Simulation summary

We ran HSE06 hybrid DFT on Cr3ReFe2Al2 (Fmmm) and found that its calculated band gap is 0.00 eV.

Experimentally, MoTe2 (2H hexagonal, P63/mmc) has a band gap of 0.83 eV. When molybdenum(IV) telluride (MoTe2) (R3m) is calculated with HSE06+D3, the calculated band gap is 0.92 eV.

We ran HSE06 hybrid DFT on YMoN3 (R3c) and found that its calculated band gap is 2.13 eV.

In experiments on CuFeO2 (delafossite, R-3m), the band gap is 1.5 eV (indirect, approximate). We ran HSE06 hybrid DFT on CuFeO2 (I41/a) and found that its calculated band gap is 2.55 eV.

We ran HSE06 hybrid DFT on YCuZn (C2/m) and found that its calculated band gap is 0.00 eV.

When Pb2HgZn2Se5 (R3m) is calculated with AK13, the calculated band gap is 0.84 eV.

In experiments on SrO (Fm-3m), the band gap is 6.0 eV. We ran HISS on zinc-blende strontium monoxide and found that its calculated band gap is 4.57 eV.

We ran SOGGA11 on InTlCl6 (R-3) and found that its calculated band gap is 1.34 eV.

We ran r2SCAN+rVV10 on K8BaTe6 (I-42m) and found that its calculated band gap is 0.00 eV.

Measurements on CdGa2O4 (Fd-3m) find a band gap of 3.5 eV (powder, diffuse reflectance). When cadmium gallium oxide (CdGa2O4) (R3m) is calculated with r2SCAN meta-GGA, the calculated band gap is 1.46 eV.

When K3MoO4 (P21/c) is calculated with r2SCAN+U, the calculated band gap is 1.62 eV.

We ran HSE06 hybrid DFT on PtCu5Co4 (P3m1) and found that its calculated band gap is 0.00 eV.